Simulation summary

## Ir2HfAl [No. 139]
DFT (r2SCAN) results
unscreened plasma frequency: 5.31 eV
rms electron group velocity at E_F: 9.62 ×10⁵ m/s
resistivity–mean free path product (ρλ): 16.8 ×10⁻¹⁶ Ω m²
lowest Drude plasma frequency: 1.34 eV
Drude plasma energy (maximum over directions): 9.00 eV
product of resistivity and electron mean free path along the most favourable axis: 5.87 ×10⁻¹⁶ Ω m²

## Ta4NiP [No. 124]
DFT (r2SCAN) results
unscreened plasma frequency: 3.15 eV
rms electron group velocity at E_F: 3.02 ×10⁵ m/s
resistivity–mean free path product (ρλ): 15.9 ×10⁻¹⁶ Ω m²
lowest Drude plasma frequency: 2.62 eV
Drude plasma energy (maximum over directions): 4.00 eV
product of resistivity and electron mean free path along the most favourable axis: 10.0 ×10⁻¹⁶ Ω m²

## Zr2Rh5ZnB2 [P4/mbm]
DFT (r2SCAN) results
unscreened plasma frequency: 3.05 eV
rms electron group velocity at E_F: 4.09 ×10⁵ m/s
resistivity–mean free path product (ρλ): 24.5 ×10⁻¹⁶ Ω m²
lowest Drude plasma frequency: 1.13 eV
Drude plasma energy (maximum over directions): 5.03 eV
product of resistivity and electron mean free path along the most favourable axis: 9.27 ×10⁻¹⁶ Ω m²

## Fe3Sn2Ge [No. 191]
DFT (r2SCAN) results
unscreened plasma frequency: 4.44 eV
rms electron group velocity at E_F: 5.45 ×10⁵ m/s
resistivity–mean free path product (ρλ): 14.8 ×10⁻¹⁶ Ω m²
lowest Drude plasma frequency: 4.06 eV
Drude plasma energy (maximum over directions): 5.11 eV
product of resistivity and electron mean free path along the most favourable axis: 11.0 ×10⁻¹⁶ Ω m²

## ZrRh4Si2 [Pnma]
DFT (r2SCAN) results
unscreened plasma frequency: 1.85 eV
rms electron group velocity at E_F: 1.97 ×10⁵ m/s
resistivity–mean free path product (ρλ): 30.7 ×10⁻¹⁶ Ω m²
lowest Drude plasma frequency: 1.19 eV
Drude plasma energy (maximum over directions): 2.33 eV
product of resistivity and electron mean free path along the most favourable axis: 21.5 ×10⁻¹⁶ Ω m²

## Ca2BiNiO6 [No. 11]
r2SCAN+U results
unscreened plasma frequency: 0.78 eV
rms electron group velocity at E_F: 1.44 ×10⁵ m/s
resistivity–mean free path product (ρλ): 141 ×10⁻¹⁶ Ω m²
lowest Drude plasma frequency: 0.69 eV
Drude plasma energy (maximum over directions): 0.93 eV
product of resistivity and electron mean free path along the most favourable axis: 118 ×10⁻¹⁶ Ω m²

## LaScPt2Cu [No. 119]
DFT (r2SCAN) results
unscreened plasma frequency: 3.79 eV
rms electron group velocity at E_F: 4.96 ×10⁵ m/s
resistivity–mean free path product (ρλ): 17.6 ×10⁻¹⁶ Ω m²
lowest Drude plasma frequency: 3.70 eV
Drude plasma energy (maximum over directions): 3.97 eV
product of resistivity and electron mean free path along the most favourable axis: 15.7 ×10⁻¹⁶ Ω m²

## Ca2Ni15Cu2 [R-3m]
DFT (r2SCAN) results
unscreened plasma frequency: 3.50 eV
rms electron group velocity at E_F: 2.45 ×10⁵ m/s
resistivity–mean free path product (ρλ): 14.3 ×10⁻¹⁶ Ω m²
lowest Drude plasma frequency: 3.47 eV
Drude plasma energy (maximum over directions): 3.51 eV
product of resistivity and electron mean free path along the most favourable axis: 14.1 ×10⁻¹⁶ Ω m²

## Ca3Ag2Al9 [No. 71]
DFT (r2SCAN) results
unscreened plasma frequency: 3.22 eV
rms electron group velocity at E_F: 6.37 ×10⁵ m/s
resistivity–mean free path product (ρλ): 31.7 ×10⁻¹⁶ Ω m²
lowest Drude plasma frequency: 2.71 eV
Drude plasma energy (maximum over directions): 3.96 eV
product of resistivity and electron mean free path along the most favourable axis: 21.1 ×10⁻¹⁶ Ω m²

## Ni8As2P [No. 12]
DFT (r2SCAN) results
unscreened plasma frequency: 3.25 eV
rms electron group velocity at E_F: 3.35 ×10⁵ m/s
resistivity–mean free path product (ρλ): 16.4 ×10⁻¹⁶ Ω m²
lowest Drude plasma frequency: 2.69 eV
Drude plasma energy (maximum over directions): 3.52 eV
product of resistivity and electron mean free path along the most favourable axis: 13.9 ×10⁻¹⁶ Ω m²

## Ta2Ru5Si [Pbam]
DFT (r2SCAN) results
unscreened plasma frequency: 3.23 eV
rms electron group velocity at E_F: 3.32 ×10⁵ m/s
resistivity–mean free path product (ρλ): 16.9 ×10⁻¹⁶ Ω m²
lowest Drude plasma frequency: 2.78 eV
Drude plasma energy (maximum over directions): 3.62 eV
product of resistivity and electron mean free path along the most favourable axis: 12.5 ×10⁻¹⁶ Ω m²

## Nb2GaAl [No. 11]
DFT (r2SCAN) results
unscreened plasma frequency: 3.20 eV
rms electron group velocity at E_F: 5.02 ×10⁵ m/s
resistivity–mean free path product (ρλ): 25.9 ×10⁻¹⁶ Ω m²
lowest Drude plasma frequency: 2.94 eV
Drude plasma energy (maximum over directions): 3.38 eV
product of resistivity and electron mean free path along the most favourable axis: 24.5 ×10⁻¹⁶ Ω m²

## LaScAl6 [No. 187]
DFT (r2SCAN) results
unscreened plasma frequency: 3.82 eV
rms electron group velocity at E_F: 5.27 ×10⁵ m/s
resistivity–mean free path product (ρλ): 19.3 ×10⁻¹⁶ Ω m²
lowest Drude plasma frequency: 3.11 eV
Drude plasma energy (maximum over directions): 4.95 eV
product of resistivity and electron mean free path along the most favourable axis: 11.8 ×10⁻¹⁶ Ω m²

## La3Ir7Ge2 [No. 166]
DFT (r2SCAN) results
unscreened plasma frequency: 2.48 eV
rms electron group velocity at E_F: 2.50 ×10⁵ m/s
resistivity–mean free path product (ρλ): 21.4 ×10⁻¹⁶ Ω m²
lowest Drude plasma frequency: 2.37 eV
Drude plasma energy (maximum over directions): 2.71 eV
product of resistivity and electron mean free path along the most favourable axis: 19.8 ×10⁻¹⁶ Ω m²

## CaAg2Ga5 [No. 71]
DFT (r2SCAN) results
unscreened plasma frequency: 5.18 eV
rms electron group velocity at E_F: 8.96 ×10⁵ m/s
resistivity–mean free path product (ρλ): 17.1 ×10⁻¹⁶ Ω m²
lowest Drude plasma frequency: 4.73 eV
Drude plasma energy (maximum over directions): 5.86 eV
product of resistivity and electron mean free path along the most favourable axis: 13.7 ×10⁻¹⁶ Ω m²

## Sc8CP3Te3 [No. 166]
DFT (r2SCAN) results
unscreened plasma frequency: 2.67 eV
rms electron group velocity at E_F: 2.77 ×10⁵ m/s
resistivity–mean free path product (ρλ): 21.5 ×10⁻¹⁶ Ω m²
lowest Drude plasma frequency: 1.61 eV
Drude plasma energy (maximum over directions): 3.06 eV
product of resistivity and electron mean free path along the most favourable axis: 16.5 ×10⁻¹⁶ Ω m²

## Rh2CuAl3 [No. 123]
DFT (r2SCAN) results
unscreened plasma frequency: 4.89 eV
rms electron group velocity at E_F: 7.54 ×10⁵ m/s
resistivity–mean free path product (ρλ): 16.7 ×10⁻¹⁶ Ω m²
lowest Drude plasma frequency: 4.78 eV
Drude plasma energy (maximum over directions): 5.12 eV
product of resistivity and electron mean free path along the most favourable axis: 13.4 ×10⁻¹⁶ Ω m²

## CaPd3P2 [No. 12]
DFT (r2SCAN) results
unscreened plasma frequency: 3.40 eV
rms electron group velocity at E_F: 4.03 ×10⁵ m/s
resistivity–mean free path product (ρλ): 18.3 ×10⁻¹⁶ Ω m²
lowest Drude plasma frequency: 3.07 eV
Drude plasma energy (maximum over directions): 3.77 eV
product of resistivity and electron mean free path along the most favourable axis: 15.8 ×10⁻¹⁶ Ω m²

## Ta3W2Mo [Cmmm]
DFT (r2SCAN) results
unscreened plasma frequency: 7.21 eV
rms electron group velocity at E_F: 6.59 ×10⁵ m/s
resistivity–mean free path product (ρλ): 7.20 ×10⁻¹⁶ Ω m²
lowest Drude plasma frequency: 6.77 eV
Drude plasma energy (maximum over directions): 7.72 eV
product of resistivity and electron mean free path along the most favourable axis: 6.60 ×10⁻¹⁶ Ω m²

## Y2ScB6 [Pbam]
DFT (r2SCAN) results
unscreened plasma frequency: 2.57 eV
rms electron group velocity at E_F: 2.89 ×10⁵ m/s
resistivity–mean free path product (ρλ): 23.9 ×10⁻¹⁶ Ω m²
lowest Drude plasma frequency: 2.18 eV
Drude plasma energy (maximum over directions): 3.12 eV
product of resistivity and electron mean free path along the most favourable axis: 19.6 ×10⁻¹⁶ Ω m²

## EuIr2Si2 [No. 139]
DFT (r2SCAN) results
unscreened plasma frequency: 3.19 eV
rms electron group velocity at E_F: 3.67 ×10⁵ m/s
resistivity–mean free path product (ρλ): 18.9 ×10⁻¹⁶ Ω m²
lowest Drude plasma frequency: 2.80 eV
Drude plasma energy (maximum over directions): 3.85 eV
product of resistivity and electron mean free path along the most favourable axis: 13.1 ×10⁻¹⁶ Ω m²
measured: plasma energy 3 eV (single crystal, infrared reflectivity)

## Hf3MnNi12 [P4/mmm]
DFT (r2SCAN) results
unscreened plasma frequency: 2.97 eV
rms electron group velocity at E_F: 3.94 ×10⁵ m/s
resistivity–mean free path product (ρλ): 27.5 ×10⁻¹⁶ Ω m²
lowest Drude plasma frequency: 1.96 eV
Drude plasma energy (maximum over directions): 3.36 eV
product of resistivity and electron mean free path along the most favourable axis: 21.2 ×10⁻¹⁶ Ω m²

## NbFe4Sn [No. 216]
DFT (r2SCAN) results
unscreened plasma frequency: 1.53 eV
rms electron group velocity at E_F: 2.54 ×10⁵ m/s
resistivity–mean free path product (ρλ): 63.5 ×10⁻¹⁶ Ω m²
transport spin polarization: 26 %

## Ag (elemental silver) [No. 225]
DFT (r2SCAN) results
unscreened plasma frequency: 9.33 eV
rms electron group velocity at E_F: 15.0 ×10⁵ m/s
resistivity–mean free path product (ρλ): 8.52 ×10⁻¹⁶ Ω m²
measured: plasma energy 9.12 eV (Drude model)

## LaMnC [P4/nmm]
r2SCAN+rVV10 results
unscreened plasma frequency: 3.19 eV
rms electron group velocity at E_F: 3.19 ×10⁵ m/s
resistivity–mean free path product (ρλ): 16.5 ×10⁻¹⁶ Ω m²
lowest Drude plasma frequency: 2.42 eV
Drude plasma energy (maximum over directions): 3.51 eV
product of resistivity and electron mean free path along the most favourable axis: 13.8 ×10⁻¹⁶ Ω m²

## BiGe2Te4 [No. 63]
r2SCAN+rVV10 results
unscreened plasma frequency: 2.67 eV
rms electron group velocity at E_F: 3.72 ×10⁵ m/s
resistivity–mean free path product (ρλ): 27.8 ×10⁻¹⁶ Ω m²
lowest Drude plasma frequency: 2.15 eV
Drude plasma energy (maximum over directions): 3.35 eV
product of resistivity and electron mean free path along the most favourable axis: 18.1 ×10⁻¹⁶ Ω m²

## Y3Rh4Ga2 [No. 12]
DFT (r2SCAN) results
unscreened plasma frequency: 3.82 eV
rms electron group velocity at E_F: 4.70 ×10⁵ m/s
resistivity–mean free path product (ρλ): 16.8 ×10⁻¹⁶ Ω m²
lowest Drude plasma frequency: 3.11 eV
Drude plasma energy (maximum over directions): 4.70 eV
product of resistivity and electron mean free path along the most favourable axis: 12.2 ×10⁻¹⁶ Ω m²

## CaMgPt [P-62m]
DFT (r2SCAN) results
unscreened plasma frequency: 4.24 eV
rms electron group velocity at E_F: 6.75 ×10⁵ m/s
resistivity–mean free path product (ρλ): 19.5 ×10⁻¹⁶ Ω m²
lowest Drude plasma frequency: 3.96 eV
Drude plasma energy (maximum over directions): 4.37 eV
product of resistivity and electron mean free path along the most favourable axis: 18.5 ×10⁻¹⁶ Ω m²